Simulation summary

Formula & Symmetry & System & Method & Result & lab value \\
\hline
In2O3 & Pbcn & +0.75% uniaxial strain along [010] & HSE & calculated minimum direct energy gap 2.452 eV & unstrained In2O3 (cubic, Ia-3): band gap = 2.8 eV \\
monoclinic TaZn$_{4}$PN$_{6}$ & No. 8 & using the Zn$_{4}$AsPN$_{6}$ cell parameters & WC & calculated minimum direct energy gap 2.642 eV & - \\
monoclinic SnSi$_{7}$ & No. 8 & under biaxial strain of -1.6% in the (001) plane & TASK & calculated minimum direct energy gap 1.066 eV & - \\
tetragonal ZrHfGe$_{2}$O$_{8}$ & No. 111 & - & HSE & calculated minimum direct energy gap 2.894 eV; median optical transition energy 10.44 eV & - \\
rhombohedral Ga$_{3}$InN$_{4}$ & No. 160 & - & evGW@r2SCAN & calculated minimum direct energy gap 1.837 eV & In0.25Ga0.75N (alloy, wurtzite, P63mc): band gap = 2.71 eV (film, spectroscopic ellipsometry) \\
tetragonal Zn$_{2}$CdSeTe$_{2}$ & No. 119 & - & HSEsol & calculated minimum direct energy gap 1.548 eV; hole effective mass (harmonic mean over directions) 0.235 m0 & - \\
monoclinic Co$_{2}$SbAsTe$_{2}$ & No. 4 & - & PBEsol+U & calculated minimum direct energy gap 0.384 eV & - \\
W3MoS4O4 & Pm & -2% uniaxial strain along [100] & LDA & calculated minimum direct energy gap 1.085 eV & - \\